Simulation summary

crystal, space group, system, theory, remark, result, expt.
CaFe0.75Mo0.25O3, No. 62, random solid solution, r²SCAN+U, -, mean separation between nearest-neighbor molybdenum and oxygen atoms 1.92 Å; mean separation between nearest-neighbor iron and oxygen atoms 2.00 Å, -
AgIn3Sr2Zn4, No. 115, -, r2SCAN meta-GGA, -, average volume of strontium atoms by Bader partitioning 20.5 Å^3; average volume of silver atoms by Bader partitioning 24.8 Å^3; average volume of zinc atoms by Bader partitioning 20.9 Å^3; average volume of indium atoms by Bader partitioning 27.9 Å^3, -
HgCd7Te8, F-43m, "Hg vacancy, in the growth that favours it most", r²SCAN+rVV10 with HSE06 band edges, further charges may be stable, energy of formation for net charge +2 with the electron chemical potential at the VBM 1.86 eV; energy of formation for net charge 0 with the electron chemical potential at the VBM 1.90 eV; energy of formation for net charge -2 with the electron chemical potential at the VBM 2.45 eV, -
F5LuMn, No. 15, -, r²SCAN+U, -, Lu-site Vzz 18.7 ×10²¹ V/m²; asymmetry parameter of the electric field gradient at Lu 0.54; Lu quadrupolar coupling magnitude 1581 MHz; highest-frequency Lu NQR line 329 MHz; Mn-site Vzz -6.53 ×10²¹ V/m²; asymmetry parameter of the electric field gradient at Mn 0.18, -
Ag2Br7Rb2Tl, No. 139, -, r²SCAN+rVV10, -, reflectance trough wavelength 510 nm; reflectance R(λ_dip) 3 %, -
InIrSr, No. 62, -, r2SCAN meta-GGA, -, Sr-site Vzz 3.66 ×10²¹ V/m²; asymmetry parameter of the electric field gradient at Sr 0.56; Sr quadrupolar coupling magnitude 27.0 MHz; highest-frequency Sr NQR line 4.39 MHz; In-site Vzz -4.76 ×10²¹ V/m²; asymmetry parameter of the electric field gradient at In 0.65, -
AgScSe2, No. 19, -, r2SCAN meta-GGA, -, distance between the nearest silver and selenium atoms 2.70 Å; distance between the nearest scandium and selenium atoms 2.70 Å, -
C8H8Br2CoN2S2, No. 15, -, HSE06 hybrid DFT, -, electronic dielectric constant 3.63; index of refraction 1.90; linear birefringence 0.478; optical reflectivity at photon energies below Eg 0.097; electronic polarizability volume 33.0 Å³ per formula unit, -
Ca2GeO4, No. 74, -, r2SCAN meta-GGA, -, magnetization M 0.00 μB per atom, -
P3Sr2U, No. 12, -, r²SCAN+rVV10, -, hole effective mass at 8 degrees from the direction perpendicular to the bc plane 39 mₑ, -
CdP4Zn (0 0 1) surface, No. 9, -, r2SCAN meta-GGA, -, E_surf 0.47 J/m^2, -
C2CrIn2V3, No. 156, -, r2SCAN meta-GGA, -, resistivity–mean free path product along the worst axis 240 ×10⁻¹⁶ Ω m², -
As2BaO8Pt, No. 12, -, DFT (PBEsol), doubtful, harmonic mean of the directional hole effective masses 2.323 mₑ, -
Cu2MoO5, No. 2, -, r2SCAN meta-GGA, -, largest atomic magnetic moment 0.64 μB; saturation magnetization 0.00 T; ferromagnetic stabilization energy relative to the lowest competing magnetic order -46.9 meV per magnetic atom, -
Ga2O3, No. 62, "ε_[100] = +0.75%, uniaxial", rev-vdW-DF2, -, harmonic mean of the directional hole effective masses 3.113 mₑ; total energy per atom referenced to zero strain 0.455 meV atom⁻¹; applied uniaxial stress (σ > 0 for tension) 1.871 GPa, -
KUWO6, Imma, -, HSE06 hybrid DFT, -, maximum absolute local magnetic moment on U (atomic-sphere integration) 0.88 μB, -
Al5Zn, No. 38, -, r2SCAN meta-GGA, -, "plasma energy 10.85 eV; vF,rms 13.8 ×10⁵ m/s; ρ0 × λ 6.08 ×10⁻¹⁶ Ω m²; minimum plasma energy ħω_p 10.40 eV; ωp,max 11.45 eV; best-axis ρλ 5.56 ×10⁻¹⁶ Ω m²", -
Sr2La3PaN6, C2/m, -, r²SCAN shifted to the HSE06 gap, -, static refractive index n(0) 2.64; electronic dielectric constant 6.96; 589 nm refractive index 3.09; Δn (long-wavelength limit) 0.083; double refraction for 589 nm light 0.354; direct absorption edge (α = 1 μm⁻¹) 1.86 eV, -
Cu4HfSc3, No. 166, -, r2SCAN meta-GGA, -, interband imaginary permittivity ε″ at 3 eV 8.6; interband imaginary permittivity ε″ at 5 eV 7.5, -
O8S2Si, No. 12, calculated at 600 K, r²SCAN+rVV10, -, phonon frequency below which 50% of the heat is carried for a grain size of 100 nm 177 1/cm; phonon frequency below which 90% of the heat is carried for a grain size of 100 nm 385 1/cm, -
Pb4S3Se3Sn2, No. 8, (100) plane strained biaxially by -1%, HSE06 hybrid DFT, -, longest Se–X distance (X = first-shell neighbor) 3.211 Å; out-of-plane strain ε⊥ for the (100) orientation 0.865 %, -
BiP4Y6, No. 63, -, r²SCAN+rVV10, -, E_f -1.62 eV per atom, -
Co3Nb, No. 166, -, r²SCAN + SOC, -, spin magnetization μ₀M 0.45 T, "Co3Nb (C15, Fd-3m): saturation moment per atom = 0.128 μB"
CaSn3Te4, No. 214, -, r2SCAN meta-GGA, -, E_f -0.66 eV per atom, -
fct CoPt, -, -, optB86b-vdW, -, "near-Fermi-level density of states (DOS, window half-width ≈ 0.4 eV) 1.224 states/eV per atom; spin polarization around the Fermi energy -54.11 %; largest single-site spin moment (m_max) 1.819 μB", "ordered moment = 1.7 μB (for Co, on a powder)"
AlNiSi, No. 166, -, r2SCAN meta-GGA, -, "plasma energy 6.55 eV; vF,rms 8.82 ×10⁵ m/s; ρ0 × λ 10.5 ×10⁻¹⁶ Ω m²; minimum plasma energy ħω_p 5.95 eV; ωp,max 6.83 eV; best-axis ρλ 9.72 ×10⁻¹⁶ Ω m²", -
Si5Sn, No. 44, -, r2SCAN meta-GGA, doubtful, electron effective mass 0.26 mₑ, -
AuCuGa2Se4, No. 121, -, DFT (PBEsol), -, G_VRH 22.41 GPa; isotropic Young's modulus in the Voigt–Reuss–Hill (VRH) scheme 60.61 GPa; C11 87.00 GPa; C12 57.68 GPa; C13 59.34 GPa; C33 88.72 GPa, -
CoNiRuW, No. 47, (001) plane strained biaxially by +3%, r2SCAN meta-GGA, -, lowest ω_opt(Γ) (< 0 if imaginary) 109.3 1/cm, -
Cs2O6Rb3Re, No. 12, -, r2SCAN meta-GGA, -, hull distance 0.0 meV atom⁻¹; cohesive energy per atom 4.12 eV per atom; D_calc 5.59 g/cm³; formation energy with SOC -1.768 eV per atom, -
BaSe4SnSr2, No. 74, -, r²SCAN+rVV10, -, electron effective mass 0.36 mₑ, -
H-terminated diamond (110) with an Er5Ga3 overlayer, -, -, r²SCAN with HSE06 band edges, this method failed its lab check; 4f levels left out, electron Schottky barrier 3.96 eV; hole Schottky barrier 1.34 eV, -